GdRu3B2 (P6/mmm), (30-31) surface by DFT (r2SCAN) -> surface energy σ 2.34 J/m²
Mg4Pd2Ga3 (C2/m) by DFT (r2SCAN) -> volume 17.8 Å^3/atom
YHf2N3 (P-3m1), +2% uniaxial strain along [0001] by DFT-PBEsol -> lowest optical phonon frequency at Γ (imaginary shown as negative) 99.38 cm^-1
Cs3Ca2PaS6 (C2/m) by hybrid DFT (HSE06) -> calculated minimum direct band gap 3.48 eV, bandgap calculated with spin–orbit coupling (SOC) 3.38 eV, calculated lowest direct bandgap including spin-orbit interaction 3.38 eV
ordered Hf0.5Ti1.5Ga (Pmc21) by DFT (r2SCAN) -> net spin moment 0.00 μB per atom
CoSeS (P213), (001) surface, 11.1 Å film by vdW-DF-cx -> DOS near EF (about ±0.2 eV) 0.624 states/eV per atom
La5PdGe2 (Pbam) by DFT (r2SCAN) -> La 5d PDOS per atom integrated over occupied states 2.1, lanthanum 5d band centre (filled states only, Fermi level at zero) -1.58 eV, La 4f PDOS per atom integrated over occupied states 0.1, lanthanum 4f band centre (filled states only, Fermi level at zero) -1.40 eV, Pd 4d PDOS per atom integrated over occupied states 9.1, palladium 4d band centre (filled states only, Fermi level at zero) -3.78 eV
Cs3KAg2H6 (P-3m1) by r2SCAN+rVV10 -> average Cs Bader charge 0.77 e, average K Bader charge 0.79 e, average Ag Bader charge -0.03 e, average H Bader charge -0.51 e
Y2MgRhO6 (R3) by DFT (r2SCAN) -> closest Rh–O contact distance 2.00 Å, closest Mg–O contact distance 2.02 Å, closest Y–O contact distance 2.23 Å
Mg12RuIn6 (R-3) by DFT (r2SCAN) -> resistivity–mean free path product along the worst axis 22.6 ×10⁻¹⁶ Ω m²
LaMg2Si2 (P4/mmm) by DFT (r2SCAN) -> −ΔE for reaction with Mg(s) 0.00 eV per Mg atom, relative mass increase Δm/m0 for the first Mg uptake step 0.0 %
Zn(0001) on Zr-ended ZrB2(0001) (aluminium diboride structure) by r2SCAN+rVV10 -> W_sep 3.35 J/m², Wad (capped at 2γ_metal) 1.15 J/m², equilibrium contact angle 0 degrees, equilibrium interfacial distance d0 2.24 Å
In4(P2S6)3 (P21/c) by strained cells' stresses (r2SCAN+rVV10) -> longitudinal elastic constant supplied to AMSET 51 GPa
MgPt7Sn2P2 (I4/mmm) by DFT (r2SCAN) -> absorptive part of the interband relative permittivity at 3 eV 12, absorptive part of the interband relative permittivity at 5 eV 5.7
Cs2CdP2O7 (Pnma) by DFT (r2SCAN) -> electron density-of-states effective mass 0.54 mₑ, electron effective density of states (Nc) at 300 K 9.9e+18 per cm³, CB1–CB2 separation 0.17 eV, valence-band hole effective mass 6.6 mₑ, hole density-of-states effective mass 8.2 mₑ, valence band effective density of states Nv at 300 K 5.9e+20 per cm³
AgAlTeSe (I212121) by r2SCAN+SOC -> thermopower S (undoped, a direction, 900 K) -619 uV/K, Sb (undoped, 900 K) -656 uV/K, undoped thermopower at 900 K with ∇T along c -701 uV/K
Y3CuGeSe7 (P63), conduction electrons by HSE06+SOC -> highest power factor normalised by the relaxation time at 300 K with a Seebeck coefficient of magnitude no less than 100 microvolts per K 6.1 ×10¹⁰ W/(m K² s)
ordered Sn0.5Si0.5O2 (R3m) by DFT (r2SCAN) -> formation energy per atom -2.18 eV atom⁻¹
inverse spinel nickel aluminate (P4122), (110) surface, Al termination above 2 O, from the bulk band edges by hybrid DFT (HSE06) -> valence band maximum below the vacuum level 6.69 eV
amorphous (In2O3)0.852(MgO)0.148 by r2SCAN with HSE06's shift (remark: a learned potential made the glass) -> RI at 633 nm 2.129
Au3Ga2Bi2 (C2/m) by DFT (r2SCAN) -> hyperbolic bandwidth 0.00 eV, interband ε2 averaged over 800–2500 nm 49
scheelite-type strontium molybdate, missing strontium atom, defect formation energy minimized over growth conditions by r2SCAN with HSE06 band edges (remark: further charges may be stable) -> formation energy E_f of the defect with charge +2 for a Fermi level at the top of the valence band 2.81 eV, formation energy E_f of the defect with charge +1 for a Fermi level at the top of the valence band 3.38 eV, formation energy E_f of the defect with charge 0 for a Fermi level at the top of the valence band 4.37 eV, formation energy E_f of the defect with charge -1 for a Fermi level at the top of the valence band 5.54 eV, formation energy E_f of the defect with charge -2 for a Fermi level at the top of the valence band 7.02 eV
Mg2(SO4)S (Pna21) by r2SCAN+rVV10 -> net spin moment 0.00 μB per atom
PdAu7Ag4 (P-1), neutral antisite silver on the gold sublattice (site 4 of 4), 24-atom cell, μi = μi(pure element) by DFT-PBEsol -> formation energy E_f -0.03 eV
Ba3Ti2O7 (I4/mmm), conduction electrons by HSE06+SOC -> Seebeck coefficient at 900 K and a carrier concentration of 1e+18 cm⁻³ -647 uV/K, Seebeck coefficient at 900 K and a carrier concentration of 1e+19 cm⁻³ -449 uV/K, Seebeck coefficient at 900 K and a carrier concentration of 1e+20 cm⁻³ -253 uV/K, Seebeck coefficient at 900 K and a carrier concentration of 1e+21 cm⁻³ -76 uV/K
Sr2V3O8 (C2/m) by DFT (LDA) -> DOS near EF (about ±0.4 eV) 0.459 states/eV per atom, DOS spin polarization near EF 94.32 %, highest spin magnetic moment among all atomic sites 0.998 μ_B
CaLuS2 (P63/mmc) by mBEEF -> volume 21.3 Å^3/atom
Sr2Cu2Sn (C2/c) by DFT (r2SCAN) -> volume-normalised absorption cross-section of a small spherical particle in water over 400–700 nm 25 μm²/μm³, volume-normalised absorption cross-section of a small spherical particle in water over 700–1350 nm 5.3 μm²/μm³
Ca2AgRuO6 (R3) by DFT (r2SCAN) -> average phonon wavenumber 310 cm^-1, Debye temperature from the mean phonon frequency 596 K, zero-point energy 57.7 meV/atom, mass-specific isochoric heat capacity at 298 K 0.526 kJ/(kg K)
monoclinic TlGaSe2 (C2/c) by r2SCAN+rVV10 shifted to the HSE06 gap -> refractive index for 589 nm light polarised parallel to the b-axis 2.99, n (λ = 589 nm, E at 5° to a) 2.99, refractive index approximately perpendicular to (001) at a wavelength of 589 nm 3.23; vs experiment: refractive index 2.82 (at 1100 nm, in the basal plane, 300 K, reflection and transmission)
Ca2Ni6P5 (I4/mmm) by DFT (r2SCAN) -> modulus of rigidity 78.4 GPa, Young modulus 198 GPa, ν 0.26, calculated density 5.56 g/cm³, bulk modulus B 138 GPa, universal elastic anisotropy (AU) 0.18
orthorhombic BaSi2 (Pnma), at 300 K by DFT (r2SCAN) -> phonon thermal conductivity along the a axis 1.3 W m-1 K-1, κ_lat (b axis) 1.6 W m-1 K-1, κL along c 1.4 W m-1 K-1; vs experiment: thermal conductivity 1.6 W/(m K) (polycrystal, 295 K), thermal conductivity 1.55 W/(m K) (293 K, approximate)